Computed values

wurtzite-stannite copper cadmium germanium sulfide (Cu2CdGeS4) was studied in harmonic phonons in HSE06 (as a correction to r2SCAN's), where its phonon entropy at 298 K calculated with the HSE06 hybrid functional equals 256.0 J/(mol K), its HSE06 harmonic constant-volume heat capacity C_V at 298 K equals 180.8 J/(mol K), its upper-to-lower edge frequency ratio of the lowest phonon band gap (HSE06, 1 if no gap) equals 1.08, its highest Γ-point phonon frequency without LO-TO splitting (HSE06) equals 401 1/cm, its frequency of the most unstable phonon mode in HSE06 (negative, or 0 if all modes are stable) equals 0 1/cm and its lowest ω_opt(Γ) from HSE06 (< 0 if imaginary) equals 52 1/cm. Measurements on it find a highest zone-centre phonon of 388 cm⁻¹ (powder, 295 K, micro-Raman).
orthorhombic CaNb2O4 (Pbcm) was studied in harmonic phonons in HSE06 (as a correction to r2SCAN's), where its phonon entropy at 298 K calculated with the HSE06 hybrid functional equals 107.1 J/(mol K), its HSE06 harmonic constant-volume heat capacity C_V at 298 K equals 128.8 J/(mol K), its upper-to-lower edge frequency ratio of the lowest phonon band gap (HSE06, 1 if no gap) equals 1.09, its highest Γ-point phonon frequency without LO-TO splitting (HSE06) equals 727 1/cm, its frequency of the most unstable phonon mode in HSE06 (negative, or 0 if all modes are stable) equals 0 1/cm and its lowest ω_opt(Γ) from HSE06 (< 0 if imaginary) equals 47 1/cm.
Within harmonic phonons in HSE06 (as a correction to r2SCAN's), rhombohedral LaAg3S3 (R-3) is found to have a phonon entropy at 298 K calculated with the HSE06 hybrid functional of 291.2 J/(mol K), a HSE06 harmonic constant-volume heat capacity C_V at 298 K of 166.6 J/(mol K), an upper-to-lower edge frequency ratio of the lowest phonon band gap (HSE06, 1 if no gap) of 1.2, a highest Γ-point phonon frequency without LO-TO splitting (HSE06) of 291 1/cm, a frequency of the most unstable phonon mode in HSE06 (negative, or 0 if all modes are stable) of 0 1/cm and a lowest ω_opt(Γ) from HSE06 (< 0 if imaginary) of 41 1/cm.
Within harmonic phonons in HSE06 (as a correction to r2SCAN's), cubic Ba6ZrO8 (Fm-3m) is found to have a phonon entropy at 298 K calculated with the HSE06 hybrid functional of 470 J/(mol K), a HSE06 harmonic constant-volume heat capacity C_V at 298 K of 336 J/(mol K), an upper-to-lower edge frequency ratio of the lowest phonon band gap (HSE06, 1 if no gap) of 1.16, a highest Γ-point phonon frequency without LO-TO splitting (HSE06) of 554 1/cm, a frequency of the most unstable phonon mode in HSE06 (negative, or 0 if all modes are stable) of 0 1/cm and a lowest ω_opt(Γ) from HSE06 (< 0 if imaginary) of 25 1/cm.
moganite (silica) (SiO2) was studied in harmonic phonons in HSE06 (as a correction to r2SCAN's), where its phonon entropy at 298 K calculated with the HSE06 hybrid functional equals 42.6 J/(mol K), its HSE06 harmonic constant-volume heat capacity C_V at 298 K equals 44.1 J/(mol K), its upper-to-lower edge frequency ratio of the lowest phonon band gap (HSE06, 1 if no gap) equals 1.3, its highest Γ-point phonon frequency without LO-TO splitting (HSE06) equals 1212 1/cm, its frequency of the most unstable phonon mode in HSE06 (negative, or 0 if all modes are stable) equals 0 1/cm and its lowest ω_opt(Γ) from HSE06 (< 0 if imaginary) equals 50 1/cm. When SiO2 (alpha, P3121) is measured, the heat capacity is 44.43 J/(mol K) (298 K). When SiO2 (crII) is measured, the standard entropy is 41.46 J/(mol K) (298.15 K). When SiO2 (rutile (stishovite), P42/mnm) is measured, the highest zone-centre phonon is 967 cm⁻¹ (Raman scattering).